At the HSE06+D3 level, LaTiO2N (lanthanum titanium oxynitride) (#24) shows a cell volume per atom of 11.8 Å3/atom. According to r²SCAN, AgCu2SnSe4 (#121) has a cell volume per atom of 23.9 Å3/atom. At the mBEEF level, HfMoC2 (R3m) shows a cell volume per atom of 11.2 Å3/atom. According to r²SCAN+rVV10, BiInSe3 (#150) has a cell volume per atom of 28.3 Å3/atom. At the r²SCAN level, Sm3Cu2O6 (#139) shows a cell volume per atom of 12.9 Å3/atom. According to r²SCAN, Ca4In3 (#148) has a cell volume per atom of 29.5 Å3/atom. According to r²SCAN+rVV10, B19 TiNi (Pmma) has a cell volume per atom of 13.2 Å3/atom. When TiNi (P21/m) is measured, the volume is 13.68 Å³/atom (diffraction). At the PBE0-1/3+SOC level, BaRa3F8 (#221) shows a cell volume per atom of 21.2 Å3/atom. At the BEEF-vdW level, Pb3Si5 (#25) shows a cell volume per atom of 27.9 Å3/atom. According to r²SCAN, Y4Ni13C4 (Cmmm) has a cell volume per atom of 12.7 Å3/atom. At the r²SCAN level, Y3Pd3Ga8 (#71) shows a cell volume per atom of 18.1 Å3/atom. According to r²SCAN+rVV10, MnRe2O8 (manganese(II) perrhenate) (#164) (remark: not the ground state) has a cell volume per atom of 15.8 Å3/atom. According to r²SCAN, Y3AuIn2 (#123) has a cell volume per atom of 25.4 Å3/atom. According to LDA, berndtite (tin disulfide) (#164) has a cell volume per atom of 21.6 Å3/atom. According to PBEsol, ZrWTiN2 (Cc) has a cell volume per atom of 11.9 Å3/atom. At the revTPSS level, Ag2BeSiSe4 (I-42m) shows a cell volume per atom of 22.3 Å3/atom. According to r²SCAN+SOC, MoC (Cmcm) (at 12 GPa) has a cell volume per atom of 10.5 Å3/atom. According to PBEsol, AuAg (#166) has a cell volume per atom of 16.8 Å3/atom. At the r²SCAN+rVV10 level, C4H12N18O4Zn (#14) shows a cell volume per atom of 9.0 Å3/atom. In experiments on it, the volume is 9.57 Å³/atom (293 K, diffraction). At the OFR2 level, SrMgAgSn2 (I-4m2) (+1.5% uniaxial strain along [001]) shows a cell volume per atom of 25.9 Å3/atom. At the MACE-MPA-0 (machine-learned potential) level, ordered TaAl0.5Ga0.5B (#6) shows a cell volume per atom of 12.6 Å3/atom. According to r²SCAN, LiScPtSi (#216) has a cell volume per atom of 14.7 Å3/atom. According to r²SCAN+U, KMn4(PO4)3 (#62) has a cell volume per atom of 13.3 Å3/atom. At the vdW-DF2 level, ScAgGa (#187) shows a cell volume per atom of 20.2 Å3/atom. At the r²SCAN level, Sc2GeTe (P-3m1) shows a cell volume per atom of 23.7 Å3/atom. At the r²SCAN level, CaFe2AsN (#63) shows a cell volume per atom of 14.4 Å3/atom. According to PET-OMat-S (machine-learned potential), Sc3Si2 (#127) has a cell volume per atom of 19.3 Å3/atom. According to r²SCAN+SOC, Ta3MoN2 (#156) ((0001) in-plane biaxial strain of +3%) has a cell volume per atom of 13.4 Å3/atom. At the LDA level, ordered MgHf0.5Zr0.5Au2 (#123) shows a cell volume per atom of 17.8 Å3/atom. According to r²SCAN, hexagonal close-packed iridium has a cell volume per atom of 14.3 Å3/atom. Experimentally, Ir (Fm-3m) has a volume of 14.15 Å³/atom (diffraction). According to r²SCAN, SrMgB2O5 (#14) has a cell volume per atom of 11.2 Å3/atom. According to r²SCAN, Fe6SiB2 (#71) has a cell volume per atom of 10.0 Å3/atom.